When Os2ZrSi in Fm-3m is calculated with r²SCAN, the computed minimum vertical gap between the valence and conduction bands is 1.22 eV.

We ran HSEsol on potassium tetrabromopalladate(II) in P4/mmm and found that its computed minimum vertical gap between the valence and conduction bands is 2.64 eV, its theoretical density is 3.58 g/cm3 and its formation energy ΔE_cp relative to the most competing phases is -40 meV per atom. Measurements on it find an optical gap of 1.82 eV (single crystal, 8 K, optical absorption) and a density of 3.559 g/cm³.